In the lab, EuNa4Si2Te6 (phase not stated) shows a density of 4.355 g/cm³ (X-ray density). With DFT (PBE), we obtain for EuNa4Si2Te6 in No. 12 a crystal density of 4.26 g/cc, a decomposition energy (negative if stable) of 19 meV atom⁻¹ and a cohesive energy (E_coh) of 3.06 eV/atom.
With HSE06 hybrid DFT, we obtain for CsFeSe2 in No. 15 a computed min. direct gap of 2.43 eV and a crystal density of 4.17 g/cc.
Calculations on IrTi2 in No. 139 with PBEsol with the coupling to phonons yield a Sommerfeld coefficient of 3.29 mJ/(mol K²).
Calculations on CoFeP in No. 189 with r2SCAN meta-GGA yield a formation enthalpy of -0.42 eV/atom.
With r2SCAN meta-GGA, we obtain for Li2Be2O3 in C2/m (remark: without LO-TO splitting) a highest phonon wavenumber at q = 0 (without LO–TO splitting) of 960 cm⁻¹.
With DD-r2SCANH with spin-orbit coupling, we obtain for F6Rb2Th in No. 189 an excess of the smallest direct bandgap over the fundamental bandgap at the DD-r2SCANH level of 0.14 eV.
With DFT (PBE), we obtain for the (100) surface of Zr3Ga2 in P4/mbm (7.3 Å film) an E_vac − E_F of 3.26 eV.
Calculations on C3Sb4 in No. 166 with PET-OMAD-S (machine-learned potential) yield a lowest q = 0 optical phonon frequency ν_opt (minus sign if imaginary) of -486.2 cm⁻¹.
Calculations on Li3SmTl4 in No. 63 (compare: mixture) with BEEF-vdW against the same mixture yield a BEEF-vdW energy relative to the mixture of competing phases of 8 meV atom⁻¹.
Calculations on hcp Sc in P63/mmc (no spin) with DFT (PBE) yield a formation enthalpy of 0.00 eV/atom.
In the lab, Ag (Fm-3m) at ambient pressure shows an electron–phonon coupling constant of 0.13 (recommended thermodynamic lambda). With DFT (PBEsol), we obtain for Ag (under 5 GPa) an electron-phonon coupling parameter of 0.109 and a conduction-electron mean free path at 300 K of 58.64 nm.
Calculations on CuK2NbS4 in No. 5 with r2SCAN meta-GGA yield a pressure dependence of the mean index of refraction d⟨n⟩/dP of 54.09 10⁻³ per GPa, a maximum stress-optic coefficient of 38.5 per TPa and a maximum acousto-optic figure of merit M_2 for longitudinal waves of 80.28 10⁻¹⁵ s³/kg.
Calculations on ZnTe:Li (40% CdTe, [Li] = 10^17.25 cm⁻³, growth temperature 620 °C, anion share 1) with HSE (33% exact exchange) defect energies in mass action yield a log₁₀ of the free-hole density n_h in cm⁻³ of 17.21, a decimal logarithm of the compensation charge density in cm⁻³ of 13.79 and a supersaturation in energy terms of -0.638 eV.
With DFT-LDA, we obtain for a 2D sheet of BN in No. 42 (2-layer stack) a cleavage energy E_cl of 0.15 J/m^2.
Calculations on AlN2Sc in No. 115 (biaxially strained by -2.4% in the (001) plane, cell otherwise fixed) with GW (G0W0@PBE) (remark: doubtful: the pseudopotential, basis or grid may have caused an error) yield a computed VBM–CBM gap of 3.21 eV.
As measured, In (I4/mmm) has a volume of 26.02 Å³/atom (diffraction). Calculations on In in No. 139 with PBE+D3 yield a V/N of 26.6 A^3/atom.
Calculations on NaPdTe in F-43m with r2SCAN with the coupling to phonons yield a r2SCAN Sommerfeld coefficient of 7.13 mJ/(mol K²).
Calculations on CaO6PbSnTi in No. 82 with revTPSS yield a computed VBM–CBM gap of 2.58 eV.
Calculations on CsCl-type AlCo (+2.25% strain applied along the [110] axis) with BLYP yield a density of states N(E) averaged over approximately E_F ± 0.2 eV of 0.481 states/eV per atom, an isotropically averaged Drude plasma energy of 3.936 eV, a ⟨ρλ⟩ (orientational average) of 16.93 10⁻¹⁶ Ω m², an E_strained − E_unstrained of 4.654 meV atom⁻¹ and a uniaxial stress (+ tensile, − compressive) of 5.452 GPa.
Measurements on unstrained Cl2Sr (Fm-3m) find a volume of 28.30 Å³/atom (diffraction). Calculations on fluorite-type Cl2Sr ((001) plane strained biaxially by +2%) with PET-OMat-S (machine-learned potential) yield a V/N of 30.0 A^3/atom.
With r2SCAN meta-GGA, we obtain for Be14C8U in No. 164 (remark: the magnetic order is undecided) a maximum local magnetic moment of 0.07 μ_B, a μ_0M of 0.01 T, a magnitude of the spin polarisation P at the Fermi energy of 33 % and an energy of the lowest non-ferromagnetic order relative to the ferromagnetic state of 1 meV per magnetic atom.
Calculations on NTcTi3 in No. 221 with r2SCAN meta-GGA yield a crystal density of 6.21 g/cc, a decomposition energy (negative if stable) of 206 meV atom⁻¹, a cohesive energy (E_coh) of 5.90 eV/atom and a DOS at the Fermi level of 0.82 per eV per atom.
Calculations on AlBNa2S4 in No. 15 with r2SCAN+rVV10 yield a net magnetization of 0.00 μB per atom.
With r2SCAN meta-GGA, we obtain for AlNbNi in No. 63 a V/N of 14.0 A^3/atom.